Measured properties

compound	conventional cell volume (lab-measured)
CuCo2O4 (spinel, Fd-3m, 56 atoms per cell)	519.5 Å³, or 9.28 Å³ per atom
HgBa2CuO4 (tetragonal, P4/mmm, Z = 1, oxygen-rich, O4+delta)	142.8 Å³, or 17.86 Å³ per atom
Si2Ni6B (P-62m, Z = 1, diffraction)	93.44 Å³, or 10.38 Å³ per atom
CsAl(NH2)4 (tetragonal, P4/n, Z = 2, X-ray diffraction)	307.2 Å³, or 10.97 Å³ per atom